Computed values

Task: estimate the rev-vdW-DF2 result for Cl2HK in I4/mcm, No. 140.
Answer: volume 23.0 Å^3/atom

Q: What does r2SCAN+U+rVV10 give for CuO in I41/acd, No. 142?
A: The volume is 9.6 Å^3/atom.
When CuO (C2/c) is measured, the volume is 10.11 Å³/atom (diffraction).

Q: What does rev-vdW-DF2 give for HfGe2 in Cmcm?
A: The volume is 18.4 Å^3/atom.
Experiment gives it a volume of 18.03 Å³/atom (diffraction).

Q: What does DFT (r2SCAN) give for chalcopyrite As2SiZn?
A: The volume is 21.5 Å^3/atom.

Task: estimate the DFT (r2SCAN) result for Ca3Ag2AuIn3 in P-62m.
Answer: volume 24.2 Å^3/atom

Q: What does PET-OMAD-S (machine-learned potential) give for CuCdGaS3 in Cm?
A: The volume is 20.2 Å^3/atom.

Q: What does r2SCAN+rVV10 give for Cl6GdPu in C2, No. 5?
A: The volume is 31.2 Å^3/atom.

Q: What does DFT (r2SCAN) give for Au2In5Sr in Immm, No. 71?
A: The volume is 24.8 Å^3/atom.

Task: estimate the DFT (r2SCAN) result for LaPdZn3 in P63/mmc, No. 194.
Answer: volume 19.4 Å^3/atom

Q: What does DFT (r2SCAN) give for Fe2Sb in P4/nmm, No. 129?
A: The volume is 16.3 Å^3/atom.

Task: estimate the SevenNet-l3i5 (machine-learned potential) result for Fe2Ge8NiRh in Immm, No. 71.
Answer: volume 17.9 Å^3/atom

Q: What does r2SCAN+U give for CsPuI6 in P-1?
A: The volume is 49.0 Å^3/atom.

Task: estimate the DFT (r2SCAN) result for Y2Cr2C3 in C2/m.
Answer: volume 13.7 Å^3/atom

Q: What does DFT (r2SCAN) give for Co2CrSi2V in Pmn21, No. 31?
A: The volume is 12.0 Å^3/atom.

Task: estimate the DFT (r2SCAN) result for In3NbRh4 in I4/mmm, No. 139.
Answer: volume 16.3 Å^3/atom

Task: estimate the r2SCAN+U result for Mn3Al2Si3O12 in Ia-3d.
Answer: volume 9.8 Å^3/atom
When Mn3Al2Si3O12 (Ia-3d) is measured, the volume is 9.78 Å³/atom (205 K, diffraction).